Computed values

Crystal; Space group; Functional; Result; lab value
C20H14N4; P-1; r²SCAN+rVV10; V/N 9.5 A^3/atom; volume = 10.10 Å³/atom (150 K, diffraction)
Ca2ScPaN4; P2/m; r²SCAN + spin-orbit coupling; "valence-band spin-splitting energy 0.00 meV; spin-splitting coefficient α_VB 0.00 eV Å; conduction-band spin splitting 0.00 meV; spin-splitting coefficient α_CB 0.00 eV Å"; -
YScIn2; Pmmm; r2SCAN; "second-order elastic constant C11 84.8 GPa; second-order elastic constant C12 56.8 GPa; second-order elastic constant C13 51.2 GPa; second-order elastic constant C22 91.3 GPa; second-order elastic constant C23 57.5 GPa; second-order elastic constant C33 87.9 GPa"; -
Ca2CuO2Cl2; I4/mmm; r²SCAN shifted to the HSE06 gap; "refractive index extrapolated to infinite wavelength 1.96; ion-clamped dielectric constant 3.85; refractive index n (λ = 589 nm) 2.04; long-wavelength Δn 0.236; optical birefringence at 589 nm 0.316; Abbe number 15"; -